C6H8MnN10O2 (No. 41) was studied in r2SCAN+rVV10, where its Neel temperature equals 8.2 K, its mean field temperature equals 19 K, its Curie Weiss temperature equals -19 K, its magnon bandwidth equals 2.0 meV and its fastest magnon speed equals 1.4 km/s.
Within DFT (r2SCAN), Ni12SiSb3 (No. 123) is found to have a nearest neighbours (Ni–Ni) of 2.44 Å, a nearest neighbours (Ni–Si) of 2.44 Å and a nearest neighbours (Ni–Sb) of 2.58 Å.
Within DFT (r2SCAN), Sr2SiO4 (No. 139) is found to have a computed band gap of 4.7 eV.
Within hybrid DFT (HSE06), Sr2HfS4 (No. 61) is found to have a computed band gap of 2.5 eV.
P63/mmc BN(0001) on P4/nmm AcOCl(001) was studied in r2SCAN+rVV10, where its work of separation equals 0.26 J/m², its shortest distance across equals 3.25 Å and its interface dipole equals -0.22 eV.
ordered PbZr0.2Ti0.8O3 (No. 35) was studied in DFT (r2SCAN), where its bulk over shear modulus equals 1.82, its longitudinal sound speed equals 4.33 km/s, its transverse sound speed equals 2.44 km/s, its mean sound speed equals 2.72 km/s, its Debye temperature equals 341 K and its minimum lattice thermal conductivity equals 0.91 W/(m K).
Within DFT (r2SCAN), a self-localized electron in half-Heusler DyNiBi (remark: no self-trapped carrier was found) is found to have a trapping energy of 0.00 eV.
La5RuTe4 (I4/m) was studied in r2SCAN+rVV10, where its plasma frequency equals 1.51 eV, its rms Fermi velocity equals 1.76 ×10⁵ m/s, its resistivity times mean free path equals 42.7 ×10⁻¹⁶ Ω m², its lowest plasma frequency equals 0.91 eV, its highest plasma frequency equals 1.73 eV and its resistivity times mean free path along best axis equals 33.3 ×10⁻¹⁶ Ω m².
Valence-band holes in La3RhO6 (No. 148) was studied in r2SCAN+SOC (remark: The undoped crystal's own electrons and holes change the coefficient by 10 μV/K or more up to 10¹⁸ per cm³ at 900 K, and the second set's often at heavier doping and lower temperature too. Those values hang on the gap, and on giving electrons and holes the same relaxation time. r2SCAN usually makes a gap too narrow. HSE06 gives these bands a gap of 3.23 eV; The holes are so heavy that they may hop rather than move in bands, which the calculation assumes), where its highest power factor over relaxation time (300 K) equals 1.4 ×10¹⁰ W/(m K² s), its highest power factor over relaxation time (600 K) equals 1.1 ×10¹⁰ W/(m K² s) and its highest power factor over relaxation time (900 K) equals 1.3 ×10¹⁰ W/(m K² s).
Within DFT (r2SCAN), WCoGe (No. 62) is found to have a formation energy of 0.1 eV per atom.
Within DFT (r2SCAN), La2C2Se (No. 15) is found to have a mean Bader charge (La) of 1.74 e, a mean Bader charge (C) of -1.04 e and a mean Bader charge (Se) of -1.40 e.
Within r2SCAN with HSE06 band edges, V_Se in AgCuHgSiSe4 (No. 82) (in the growth that favours it most) is found to have a formation energy with Fermi level at valence band top (charge +2) of 0.80 eV, a formation energy with Fermi level at valence band top (charge 0) of 1.08 eV, a formation energy with Fermi level at valence band top (charge -1) of 2.27 eV and a formation energy with Fermi level at valence band top (charge -2) of 3.40 eV.
TaNb12Sn3 (No. 47) was studied in DFT (r2SCAN), where its interband ε2 (0.5 eV) equals 117, its interband ε2 (0.75 eV) equals 76, its interband ε2 (1 eV) equals 55, its interband ε2 (1.25 eV) equals 44, its interband ε2 (1.5 eV) equals 36 and its interband ε2 (2 eV) equals 26.
MnFeCo4Ni4 (No. 25) was studied in SevenNet-0 (machine-learned potential), where its formation energy equals 0.0 eV per atom.
Within r2SCAN+U, TlNiMo2O8 (P-3m1) is found to have a mean Bader basin volume (Tl) of 20.6 Å³, a mean Bader basin volume (Ni) of 8.6 Å³, a mean Bader basin volume (Mo) of 11.1 Å³ and a mean Bader basin volume (O) of 16.2 Å³.
Au8InSi2 (C2/m) was studied in DFT (r2SCAN), where its reflectance (450 nm) equals 63 %, its reflectance (550 nm) equals 68 %, its reflectance (633 nm) equals 68 % and its reflectance (650 nm) equals 69 %.
A disordered solid solution of Fe0.75Zn0.25V2O4 (No. 88) was studied in hybrid DFT (HSE06), where its computed band gap equals 2.3 eV.
Within DFT (r2SCAN), K3MnN3 (No. 12) is found to have a nearest neighbours (Mn–N) of 1.66 Å and a nearest neighbours (K–N) of 2.65 Å.
Mg7(PO4)2(OH)8 (No. 14) was studied in DFT (r2SCAN), where its nearest neighbours (H–O) equals 0.97 Å, its nearest neighbours (P–O) equals 1.53 Å and its nearest neighbours (Mg–O) equals 2.00 Å.
Within r2SCAN+rVV10, ordered Ge0.4Si0.6Se (No. 4) is found to have a formation energy of -0.3 eV per atom.
In3PSb2 (No. 44) was studied in PET-OMat-S (machine-learned potential), where its formation energy equals -0.1 eV per atom.
C_P in LaZnPO (No. 129) was studied in r2SCAN with HSE06 band edges (remark: further charges may be stable), where its transition level above valence band (0/-1) equals 0.47 eV and its transition level below conduction band (0/-1) equals 0.96 eV.
Ca2GeO4(010) (Pnma) with a SrN2O6(100) (Pa-3) overlayer was studied in r2SCAN+rVV10 with HSE06 band edges, where its valence offset (film less substrate) equals -1.62 eV and its conduction offset (film less substrate) equals -1.29 eV.
Cu vacancy in CuAl3As2Se2 (P-4m2) was studied in hybrid DFT (HSE06), where its transition level above valence band (0/-1) equals 0.14 eV and its transition level below conduction band (0/-1) equals 1.89 eV.
Se_Sb in Sr5Al2Sb6 (No. 62) (site 8d at 0.17 0.56 0.17) was studied in r2SCAN+rVV10 with HSE06 band edges (remark: further charges may be stable), where its unpaired electrons (charge +1) equals 0.00 and its unpaired electrons (charge 0) equals 1.
Within hybrid DFT (HSE06), SrO2 (No. 71) (+1% uniaxial strain along [100]) is found to have a longest distance from O to its first shell of neighbours of 1.481 Å and a mean transverse strain of -0.359 %.
CaFe4Al6Si2 (No. 71) was studied in DFT (r2SCAN), where its shear modulus equals 86 GPa and its Young's modulus equals 208 GPa.
W3Fe3N (100) (No. 227) (a half layer of Fe2N2 termination above 2 Fe) was studied in DFT (r2SCAN), where its work function equals 4.3 eV.
Within r2SCAN+rVV10, the AgAlSe2(101) (I-42d)/Y3GaO6(110) (Cmc2_1) interface is found to have a work of separation of 1.21 J/m², a shortest distance across of 1.78 Å and an interface dipole of 2.15 eV.
When BaRu2As2 (I4/mmm) is measured, the band gap is 0 eV (metallic, no gap). ThCr2Si2-type BaRu2As2 was studied in hybrid DFT (HSE06), where its computed band gap equals 0.0 eV.
Within r2SCAN+rVV10, Sc4Sb3Se (01-15) (No. 166) is found to have a surface energy of 0.9 J/m².
Within hybrid DFT (HSE06), tetragonal BaTiO3 (P4mm) is found to have a net magnetic moment of 0.0 μB per atom.